Laboratory data

- CaCu3Ru4O12 (Im-3, 40 atoms per cell, 295 K, powder X-ray diffraction): cell volume V (measured) 408.7 Å³
- H6C2SeSCl2 (P21, Z = 2, 100 K, diffraction): cell volume V (measured) 335.3 Å³
- BN (c-BN, F-43m, 8 atoms per cell, 298 K, X-ray structural analysis): cell volume V (measured) 47.28 Å³
- C5H3O5N3 (Pna21, Z = 4, 298 K, diffraction): cell volume V (measured) 682 Å³
- Ru (hcp, P63/mmc, 2 atoms per cell, 298 K): cell volume V (measured) 27.02 Å³
- CaAl12O19 (hexagonal, P63/mmc, Z = 2): cell volume V (measured) 580 Å³
- Sr2MgSi2O7 (P-421m, Z = 2, 295 K, powder XRD): cell volume V (measured) 331.4 Å³
- PuO2 (Fm-3m, Z = 4, stoichiometric, O/M 2.00, before reaction, X-ray diffraction): cell volume V (measured) 156.9 Å³
- NaCNO (R3m, hexagonal axes, 12 atoms per cell, diffraction): cell volume V (measured) 167.2 Å³
- NaSb (P21/c, Z = 8, diffraction): cell volume V (measured) 476.8 Å³
- CsCl (β, rock-salt, Fm-3m, Z = 4, 773 K): cell volume V (measured) 356.4 Å³
- MgTa2O6 (P42/mnm, Z = 2, diffraction): cell volume V (measured) 204.9 Å³
- C11H5Cl2N (P-1, 38 atoms per cell, 174 K, diffraction): cell volume V (measured) 477.6 Å³
- LaCo13 (D2_3, Fm-3c, 112 atoms per cell): cell volume V (measured) 1460 Å³
- NaNbO3 (Pnma, 120 atoms per cell, diffraction): cell volume V (measured) 1454 Å³
- BaTiO3 (hexagonal, P63/mmc, 30 atoms per cell): cell volume V (measured) 400.2 Å³
- Zn2PHO5 (P-1, Z = 2, diffraction): cell volume V (measured) 194.8 Å³
- PrZr3F15 (R3m, hexagonal axes, Z = 3, 293 K, diffraction): cell volume V (measured) 803.3 Å³
- CuI (F-43m, 8 atoms per cell): cell volume V (measured) 225.6 Å³
- TiRh3 (Pm-3m, Z = 1, 73 to 80 at% Rh, annealed 1500 C): cell volume V (measured) 55.87 Å³
- Yb2FeS4 (Fd-3m, 56 atoms per cell, diffraction): cell volume V (measured) 1273 Å³
- SbIrS (Pca21, Z = 4, diffraction): cell volume V (measured) 218.7 Å³
- C7H11O4PS (P-1, 48 atoms per cell, 295 K, diffraction): cell volume V (measured) 487.2 Å³
- Zr (P63/mmc, 2 atoms per cell): cell volume V (measured) 46.54 Å³